Computed values

With r²SCAN, we obtain for Na5AuSb2 in P63/mmc a ΔEf of -0.5 eV atom⁻¹.
Calculations on Cu2AlBSe4 in I-42m with HSE yield a ΔEf of -0.5 eV atom⁻¹.
With r²SCAN, we obtain for dolomite-type SrSn(BO3)2 a ΔEf of -2.6 eV atom⁻¹.
With r2SCAN+rVV10, we obtain for TlSe-type TlInS2 in I4/mcm a ΔEf of -0.7 eV atom⁻¹.
With GGA-PBEsol, we obtain for SiTiN2 in P4/nmm a ΔEf of -1.0 eV atom⁻¹.
Calculations on ZnGeN2 in R-3m with GGA-PBE yield a ΔEf of 0.3 eV atom⁻¹.
Calculations on Ba2AgBSe4 in Fddd with r2SCAN+rVV10 yield a ΔEf of -1.2 eV atom⁻¹.
Calculations on YbFeRuP2 in I-4m2 with r²SCAN yield a ΔEf of -0.9 eV atom⁻¹.
Calculations on NaAcO2 in R-3m with r²SCAN yield a ΔEf of -2.7 eV atom⁻¹.
With r2SCAN+rVV10, we obtain for WCoB in Pnma a ΔEf of -0.4 eV atom⁻¹.
With r²SCAN, we obtain for NiFeF7 in P-1 a ΔEf of -2.0 eV atom⁻¹.
With GGA-PBEsol, we obtain for Nb2VN3 in P-6m2 a ΔEf of -1.3 eV atom⁻¹.
Calculations on TiCoAg2 in P4mm with PET-OMat-S (machine-learned potential) yield a ΔEf of 0.0 eV atom⁻¹.
With GGA-PBE, we obtain for L12 TiPd3 in Pm-3m a ΔEf of -0.6 eV atom⁻¹. In experiments on TiPd3 (P63/mmc), the formation enthalpy is -0.674 eV per atom.
With r²SCAN, we obtain for RbScSn2O6 in C2/m a ΔEf of -2.4 eV atom⁻¹.
With GGA-PBE, we obtain for Pt2HgZn in P4/mmm a ΔEf of -0.3 eV atom⁻¹.
Calculations on TaGeSi in P4/nmm with GGA-PBE (remark: doubtful: it includes the strain energy of another functional's geometry) yield a ΔEf of -0.3 eV atom⁻¹.
Calculations on TeSe2 in P2/m with r2SCAN+D4 yield a ΔEf of 0.0 eV atom⁻¹.
With HSE06+D3, we obtain for Hg5As2 in I213 a ΔEf of 0.1 eV atom⁻¹.
Calculations on Tl2CuFeCl6 in Fm-3m with r2SCAN+U+rVV10 yield a ΔEf of -1.0 eV atom⁻¹.
With SevenNet-l3i5 (machine-learned potential), we obtain for NaAuO in Cmme a ΔEf of -0.8 eV atom⁻¹.
Calculations on TlCuThSe3 in Cmcm with GGA-PBE yield a ΔEf of -1.1 eV atom⁻¹.
With r2SCAN+rVV10, we obtain for LaTcOsGe2 in I-4m2 a ΔEf of -0.5 eV atom⁻¹.
Calculations on L10 CuAu in P4/mmm with r²SCAN yield a ΔEf of -0.1 eV atom⁻¹. As measured, it has a formation enthalpy of -18 kJ/mol (at 320 K, by liquid tin solution calorimetry).